First-principles data

rutile-type zirconia by hybrid DFT (HSE06) → computed energy band gap 5.21 eV; vs expt.: ZrO2 (phase not stated): band gap = 5.8 eV (indirect)
LiNbO3-type ZnPbO₃ (space group R3c) by DFT (r2SCAN) → total magnetic moment per atom 0.00 μ_B/atom
orthorhombic strontium bismuth titanate by r²SCAN shifted to the HSE06 gap → long-wavelength refractive index 2.33, ε∞ 5.42, n(589 nm) 2.41, optical anisotropy Δn in the long-wavelength limit 0.056, Δn at 589 nm 0.067, Abbe number (νd) 23
monoclinic TaS3 (space group P21/m) by r²SCAN+rVV10 → largest phonon frequency in the Brillouin zone 509 1/cm, first moment of the normalized phonon density of states 250 1/cm, Debye temperature from the mean phonon frequency 480 K, largest frequency gap in the phonon band structure 39 1/cm, zero-point vibrational energy 46.5 meV/atom, heat capacity per unit mass at constant volume and 298 K 0.314 J g⁻¹ K⁻¹
orthorhombic perovskite scandium aluminate by Boltzmann equation in r²SCAN → relative coherence contribution to the lattice thermal conductivity at 300 K (BTE, r2SCAN) 5.52 %, κph anisotropy ratio (max/min, 300 K, r2SCAN-BTE) 1.16, lattice thermal conductivity along the least conductive direction at 300 K (r2SCAN) 10.87 W/mK, mean ratio of phonon line width to phonon frequency at 300 K (DFT-BTE, r2SCAN) 1.21 %, average lattice thermal conductivity at 300 K from the Boltzmann transport equation with r2SCAN 11.74 W/mK
tetragonal GeO₂(100) on rhombohedral LiTaO₃(112̄0) by r²SCAN+rVV10 with HSE06 band edges → band offset VBM(GeO₂) − VBM(LiTaO₃) 0.792 eV, band offset CBM(GeO₂) − CBM(LiTaO₃) -0.702 eV
LaIrZnAl (space group R3m) by DFT (r2SCAN) → ρ × λ (worst axis) 35.8 ×10⁻¹⁶ Ω m², spin polarization of the current -23 %
BaLi₂GeS₄ (space group I4̄2m) by hybrid DFT (HSE06) → computed energy band gap 3.25 eV; vs expt.: band gap = 3.66 eV (powder)